DFT results

We ran HSE06+BSE on Mg3HgSe2Te2 (Amm2) and found that its median energy of the optical transitions is 4.595 eV.
When zirconium oxysulfide (P2_13) is calculated with diffusion Monte Carlo on cohesion (with LDA's fixed nodes, against r²SCAN+rVV10), the correction by diffusion Monte Carlo to the cohesive energy is -0.12 eV per atom.
When Al replacing Ti (Al_Ti) in barium titanate (C222_1) (4a position (0.03, 0, 0), optimal growth conditions for forming this defect) is calculated with r²SCAN with HSE06 band edges, the formation energy with Fermi level at valence band top (charge +1) is 0.78 eV and the formation energy with Fermi level at valence band top (charge -1) is 1.85 eV.
We ran DFT (r2SCAN) on HfInAg3O5 (Cm) and found that its net magnetic moment is 0.00 μB/atom.
We ran DFT (r2SCAN) on SnCuNiSc (F-43m) and found that its absorption of a small sphere in water (400 to 700 nm) is 14 μm²/μm³ and its absorption of a small sphere in water (700 to 1350 nm) is 4.6 μm²/μm³.
When beryllium tetraboride (Im-3m) is calculated with DFT (r2SCAN), the bulk modulus is 201 GPa.
We ran DFT (r2SCAN) on IrTi6Te2 (P-62m) and found that its elastic constant (C11) is 215 GPa, its elastic constant (C12) is 112 GPa, its elastic constant (C13) is 90.8 GPa, its elastic constant (C33) is 197 GPa and its elastic constant (C44) is 70.6 GPa.
When zinc-blende boron arsenide is calculated with PBEsol+D3, the volume is 13.7 Å³/atom. When BAs (F-43m) is measured, the volume is 13.63 Å³/atom (diffraction).
We ran r²SCAN + spin-orbit coupling on Ca2SeF2 (I4/mmm) and found that its r2SCAN gap with the coupling is 3.23 eV.
We ran DFT (r2SCAN) on Sn5Co3Ge (C2/m) (remark: metallic, and in good metals electrons carry most of the heat) and found that its bulk over shear modulus is 1.83, its longitudinal sound speed is 4.45 km/s, its transverse sound speed is 2.50 km/s, its mean sound speed is 2.78 km/s, its Debye temperature is 302 K and its minimum lattice thermal conductivity is 0.70 W/(m K).
When FeBa3SbO7 (I4mm) (temp. 300 K) is calculated with r²SCAN+U, the median speed (heat carriers along the best direction) is 2.2 km/s and the median lifetime (heat carriers along the best direction) is 11 ps.
When RbSH (P21/m) is calculated with r²SCAN+rVV10 shifted to the HSE06 gap, the refractive index at long wavelengths is 1.69, the electronic permittivity is 2.85, the refractive index at 589 nm is 1.72, the birefringence at long wavelengths is 0.005, the birefringence at 589 nm is 0.011 and the Abbe number is 27.
We ran DFT (r2SCAN) on VPd4Cu (Pmmm) and found that its mean Bader basin volume (V) is 10.2 Å³, its mean Bader basin volume (Pd) is 15.8 Å³ and its mean Bader basin volume (Cu) is 11.5 Å³.
When the (120) facet of barium metaniobate (Pbam) (terminated by half a layer of BaO2, with O beneath, from the bulk band edges) is calculated with hybrid DFT (HSE06), the surface electron affinity is 2.63 eV.
We ran DFT (r2SCAN) on Mg6CaSi2 (P4/mmm) and found that its permittivity at 633 nm (ε1) is -8.9 and its permittivity at 633 nm (ε2) is 32.
We ran DFT (r2SCAN) on TiNb4Sn (Cmmm) and found that its net magnetic moment is 0.00 μB/atom.